When rock-salt chromous sulfide is calculated with r2SCAN+rVV10, the ΔHf is -0.9 eV per atom. When CrS (phase not stated) is measured, the formation enthalpy is -155.7 kJ/mol (298 K).
We ran DFT-PBEsol on La2ScLuO6 in Pm and found that its ΔHf is -3.7 eV per atom.
We ran DFT-r2SCAN on La3BeCrS7 in P63 and found that its ΔHf is -2.0 eV per atom.
We ran DFT-r2SCAN on ErSc3O6 in R3 and found that its ΔHf is -3.8 eV per atom.
When LiCu3I4 in P-43m is calculated with r2SCAN+rVV10, the ΔHf is -0.4 eV per atom.
We ran DFT-r2SCAN on V2Fe4ZnSn in P4/mmm and found that its ΔHf is 0.0 eV per atom.
We ran DFT-PBE on Nb2TaRu3 in P4/mmm (remark: doubtful: it includes the strain energy of another functional's geometry) and found that its ΔHf is -0.2 eV per atom.
When Sr2NiO2Cl2 in I4/mmm is calculated with r2SCAN+U, the ΔHf is -2.5 eV per atom.
We ran DFT-PBE on BaRhPb in Pnma and found that its ΔHf is -0.3 eV per atom.
When K2BeVF6 in Fm-3m is calculated with r2SCAN+U, the ΔHf is -3.1 eV per atom.
We ran DFT-r2SCAN on Y2Co3Al9 in Cmcm and found that its ΔHf is -0.5 eV per atom.
We ran r2SCAN+rVV10 on Cs2Cd2O3 in C2/m and found that its ΔHf is -1.3 eV per atom.
When CsLuInF7 in Amm2 is calculated with DFT-HSE06, the ΔHf is -3.4 eV per atom.
When BaLuSnSe in Cmcm is calculated with DFT-r2SCAN, the ΔHf is -1.4 eV per atom.
We ran DFT-PBEsol on InAlO3 in R3m and found that its ΔHf is -2.3 eV per atom.
When TlBaO2I in Cmcm is calculated with DFT-HSE06, the ΔHf is -1.4 eV per atom.
When La2GaSi2 in Immm is calculated with DFT-r2SCAN, the ΔHf is -0.6 eV per atom.
When CaSi2 (calcium disilicide) in I4/mmm is calculated with DFT-PBEsol, the ΔHf is 0.0 eV per atom. Experiment gives CaSi2 (R-3m) a formation enthalpy of -0.392 eV per atom (at 298 K, from vapour pressures by Knudsen effusion).
We ran r2SCAN+rVV10 on NaBiTi2O6 in I4mm and found that its ΔHf is -2.7 eV per atom.
We ran PET-OMAD-S (machine-learned potential) on NaMg2 in Cmcm and found that its ΔHf is 0.1 eV per atom.
We ran HSE06+D3 on TiCl2 (titanium(II) chloride) in R-3m (NM calculation) and found that its ΔHf is -1.7 eV per atom. When TiCl2 (P-3m1) is measured, the formation enthalpy is -513.8 kJ/mol (298 K).
When TlMgTa2O6 in R3 is calculated with DFT-r2SCAN, the ΔHf is -2.5 eV per atom.
We ran r2SCAN+U+rVV10 on Mn2RuBr7 in P2/c and found that its ΔHf is -0.9 eV per atom.
We ran DFT-r2SCAN on InAl2As3 in P3m1 and found that its ΔHf is -0.5 eV per atom.
When ThCo2B2 in I4/mmm is calculated with DFT-PBEsol, the ΔHf is -0.6 eV per atom.
We ran DFT-r2SCAN on CaIrO3-type aluminium oxide in Cmcm and found that its ΔHf is -3.0 eV per atom. Experimentally, Al2O3 (corundum, R-3c) has a formation enthalpy of -1675.7 kJ/mol (single crystal, 298.15 K, combustion calorimetry).
We ran DFT-PBE on ZrNbC in R3m and found that its ΔHf is -0.6 eV per atom.
When KNiIn8 in Fm-3m is calculated with DFT-r2SCAN, the ΔHf is -0.1 eV per atom.
When MgBeAs in P4/nmm is calculated with DFT-r2SCAN, the ΔHf is -0.1 eV per atom.
We ran DFT-r2SCAN on VMn3Rh4 in Im-3m and found that its ΔHf is -0.4 eV per atom.
When HgI2 (mercury diiodide) in Pa-3 is calculated with r2SCAN+D4, the ΔHf is -0.3 eV per atom. In the lab, HgI2 (tetragonal, P42/nmc) shows a formation enthalpy of -105.4 kJ/mol (298 K).
We ran DFT-r2SCAN on Cd2NiOsO6 in P21/c and found that its ΔHf is -1.2 eV per atom.